compound	symmetry	method	remark	result	experimental value
BaV2O5F	P1	r2SCAN+U	the magnetic order is undecided	maximum magnetic moment on an individual atom 0.69 Bohr magnetons; magnetization 0.08 T; energy of the lowest non-ferromagnetic order relative to the ferromagnetic state 0.0 meV per magnetic atom	-
iron(II) chromate	Cmmm	r2SCAN+U	-	maximum magnetic moment on an individual atom 3.84 Bohr magnetons; magnetization 0.00 T; absolute spin polarisation at the Fermi level 0.0 %; energy of the lowest non-ferromagnetic order relative to the ferromagnetic state -33.1 meV per magnetic atom	-
RaVS3	P6_3/mmc	r2SCAN meta-GGA	-	maximum magnetic moment on an individual atom 1.13 Bohr magnetons; magnetization 0.10 T; absolute spin polarisation at the Fermi level 97 %; energy of the lowest non-ferromagnetic order relative to the ferromagnetic state 7 meV per magnetic atom	-
V2O4F	C2/c	r2SCAN meta-GGA	-	maximum magnetic moment on an individual atom 0.62 Bohr magnetons; magnetization 0.16 T; energy of the lowest non-ferromagnetic order relative to the ferromagnetic state 5.1 meV per magnetic atom	-
Rb2Fe3Te4	P2	r2SCAN+rVV10	-	maximum magnetic moment on an individual atom 3.34 Bohr magnetons; magnetization 0.00 T; energy of the lowest non-ferromagnetic order relative to the ferromagnetic state -139.1 meV per magnetic atom	-
CsAg2F5	Cmmm	r2SCAN meta-GGA	-	maximum magnetic moment on an individual atom 0.39 Bohr magnetons; magnetization 0.00 T; energy of the lowest non-ferromagnetic order relative to the ferromagnetic state -50 meV per magnetic atom	-
CaCo2RuB2	Cmmm	r2SCAN meta-GGA	-	maximum magnetic moment on an individual atom 0.71 Bohr magnetons; magnetization 0.00 T; absolute spin polarisation at the Fermi level 0.0 %; energy of the lowest non-ferromagnetic order relative to the ferromagnetic state -12 meV per magnetic atom	-
Tl4Fe3Cl12	I4/mmm	r2SCAN+U+rVV10	-	maximum magnetic moment on an individual atom 3.96 Bohr magnetons; magnetization 0.00 T; energy of the lowest non-ferromagnetic order relative to the ferromagnetic state -161 meV per magnetic atom	-
Y166	P6/mmm	r2SCAN+rVV10	the magnetic order is undecided	maximum magnetic moment on an individual atom 3.66 Bohr magnetons; magnetization 0.95 T; absolute spin polarisation at the Fermi level 52 %; energy of the lowest non-ferromagnetic order relative to the ferromagnetic state 2 meV per magnetic atom	ordered moment = 1.95 μB (single crystal, for Mn, 1.5 K, single-crystal neutron diffraction)
MnFeP2	Pmc2_1	r2SCAN meta-GGA	-	maximum magnetic moment on an individual atom 2.03 Bohr magnetons; magnetization 0.00 T; absolute spin polarisation at the Fermi level 0.0 %; energy of the lowest non-ferromagnetic order relative to the ferromagnetic state -63 meV per magnetic atom	-
PaTc2Si2	I4/mmm	r2SCAN meta-GGA	the magnetic order is undecided	maximum magnetic moment on an individual atom 0.25 Bohr magnetons; magnetization 0.06 T; absolute spin polarisation at the Fermi level 12 %; energy of the lowest non-ferromagnetic order relative to the ferromagnetic state 1.2 meV per magnetic atom	-
Li2BaMn2As3	P-4m2	r2SCAN meta-GGA	-	maximum magnetic moment on an individual atom 4.12 Bohr magnetons; magnetization 0.61 T; absolute spin polarisation at the Fermi level 100 %; energy of the lowest non-ferromagnetic order relative to the ferromagnetic state 17.4 meV per magnetic atom	-
MnGeIrO6	P-421m	r2SCAN meta-GGA	-	maximum magnetic moment on an individual atom 2.45 Bohr magnetons; magnetization 0.00 T; energy of the lowest non-ferromagnetic order relative to the ferromagnetic state -43 meV per magnetic atom	-
LaCoSi	P4/nmm	r2SCAN meta-GGA	-	maximum magnetic moment on an individual atom 0.84 Bohr magnetons; magnetization 0.00 T; absolute spin polarisation at the Fermi level 0.0 %; energy of the lowest non-ferromagnetic order relative to the ferromagnetic state -4 meV per magnetic atom	-
PbFe4S7	P1	r2SCAN meta-GGA	-	maximum magnetic moment on an individual atom 3.38 Bohr magnetons; magnetization 0.00 T; energy of the lowest non-ferromagnetic order relative to the ferromagnetic state -498 meV per magnetic atom	-
Mn4VO5	Immm	r2SCAN+U	-	maximum magnetic moment on an individual atom 4.25 Bohr magnetons	-
TlCrCl3	Cc	r2SCAN+U	-	maximum magnetic moment on an individual atom 3.44 Bohr magnetons; magnetization 0.00 T; energy of the lowest non-ferromagnetic order relative to the ferromagnetic state -13 meV per magnetic atom	-
CrThRuO6	P-31c	r2SCAN+rVV10	-	maximum magnetic moment on an individual atom 2.26 Bohr magnetons; magnetization 0.00 T; energy of the lowest non-ferromagnetic order relative to the ferromagnetic state -107 meV per magnetic atom	-
MnAg5O2	R-3m	r2SCAN meta-GGA	-	maximum magnetic moment on an individual atom 2.92 Bohr magnetons; magnetization 0.00 T; absolute spin polarisation at the Fermi level 0.0 %; energy of the lowest non-ferromagnetic order relative to the ferromagnetic state -43 meV per magnetic atom	-
Rh2VIn	Fm-3m	DFT (PBE)	-	maximum magnetic moment on an individual atom 1.31 Bohr magnetons; magnetization 0.34 T; absolute spin polarisation at the Fermi level 78 %; energy of the lowest non-ferromagnetic order relative to the ferromagnetic state 17.3 meV per magnetic atom	-
LiMgMn2S4	Imma	r2SCAN meta-GGA	the magnetic order is undecided	maximum magnetic moment on an individual atom 4.28 Bohr magnetons; magnetization 0.00 T; absolute spin polarisation at the Fermi level 0.0 %; energy of the lowest non-ferromagnetic order relative to the ferromagnetic state -12 meV per magnetic atom	-
K2Ni2Br3Cl3	P6_3/mmc	r2SCAN+rVV10	-	maximum magnetic moment on an individual atom 1.49 Bohr magnetons; magnetization 0.00 T; energy of the lowest non-ferromagnetic order relative to the ferromagnetic state -150.5 meV per magnetic atom	-
KFeIO6	P312	r2SCAN meta-GGA	the magnetic order is undecided	maximum magnetic moment on an individual atom 1.67 Bohr magnetons; magnetization 0.18 T; energy of the lowest non-ferromagnetic order relative to the ferromagnetic state 0.0 meV per magnetic atom	-
GdZnON	R-3m	r2SCAN+rVV10	-	maximum magnetic moment on an individual atom 6.81 Bohr magnetons; magnetization 0.00 T; energy of the lowest non-ferromagnetic order relative to the ferromagnetic state -5 meV per magnetic atom	-